Computed values

Compound  Symmetry  Case  Method  Result  observed
La2Ag4Zn3Ga  P-4m2  -  r²SCAN  ΔH_f -0.3 eV atom⁻¹  -
monoclinic N2H10P2O8  P21/c, no. 14  -  r2SCAN+rVV10  ΔH_f -1.3 eV atom⁻¹  -
tetragonal RhAl  I41/amd, no. 141  -  LDA  ΔH_f -0.7 eV atom⁻¹  RhAl (Pm-3m): formation enthalpy = -212.7 kJ/mol, or -1.102 eV/atom (powder, direct synthesis calorimetry)
Cu2NiIn  C2/m  no spin  r²SCAN  density 8.84 g cm⁻³; cohesion energy 3.80 eV atom⁻¹; DOS at E_F 0.385 per eV per atom  -